DFT results

* orthorhombic GeTe: r2SCAN+rVV10 modulus of rigidity (G) 32 GPa, E 70 GPa [measured: GeTe (R3m): shear modulus 23.4 GPa (ultrasonic pulse-echo time of flight), Young's modulus 50.9 GPa (resonant ultrasound spectroscopy at room temperature)]
* intermetallic BaZn3In (I4mm): DFT-r2SCAN formation energy per atom -0.27 eV per atom
* (221)-oriented intermetallic Nb3Rh surface (P4/mmm): DFT-r2SCAN work function φ 4.32 eV
* copper scandium sulfide (CuScS2) (P3m1): G0W0@r2SCAN lowest direct r2SCAN+G0W0 bandgap 2.47 eV, Eg,dir − Eg (G0W0 on r2SCAN) 0.75 eV [measured: smallest direct gap 2.3 eV (optical absorption)]